Simulation summary

According to DFT-PBEsol, GaAl5P5As (Cm) (at a pressure of 2 GPa) has a calculated direct gap Eg,dir of 1.674 eV.

At the DFT-r2SCAN level, CdPb4S5 (I4/mmm) (+2% strain along the [100] axis, no transverse cell relaxation) shows a calculated direct gap Eg,dir of 1.151 eV.

At the HSE12s level, Ge2Si (I-4m2) shows a calculated direct gap Eg,dir of 1.038 eV.

According to r²SCANh, trigonal selenium (P3121) (+1% [0001] uniaxial strain) has a calculated direct gap Eg,dir of 1.621 eV. Measurements on unstrained Se (P3221) find a smallest direct gap of 1.95 eV (at an unstated temperature).

At the DFT-HSE06 level, BaZrN2 (I-42d) shows a calculated direct gap Eg,dir of 3.156 eV. Measurements on BaZrN2 (P4/nmm) find a smallest direct gap of 1.99 eV (298 K, diffuse reflectance).

According to DFT-HSE06, NaBiHf2O6 (Imm2) (+2% [001] uniaxial strain) has a calculated direct gap Eg,dir of 4.773 eV, a strain-induced change in total energy of 2.508 meV atom⁻¹ and a σ (uniaxial, tension positive) of 3.089 GPa.

At the DFT-PBEsol level, CsVBr6 (F-43m) shows a calculated direct gap Eg,dir of 0.304 eV.

According to DFT-HSE06, RbY2AgS4 (P-6m2) has a calculated direct gap Eg,dir of 3.550 eV.

At the TASK level, C4H6N6O3 (C2/c) (at 1 GPa) shows a calculated direct gap Eg,dir of 2.712 eV.

At the LMBJ level, K3VO4 (I-42m) (-1% biaxial strain in the (001) plane) shows a calculated direct gap Eg,dir of 5.185 eV.

According to HSEsol, Tl2Ga2AlN5 (R3m) has a calculated direct gap Eg,dir of 0.392 eV and a hole effective mass mh* harmonically averaged over directions of 0.254 m0.

According to evGW@r²SCAN, KTaAs2 (I-42d) has a calculated direct gap Eg,dir of 1.340 eV.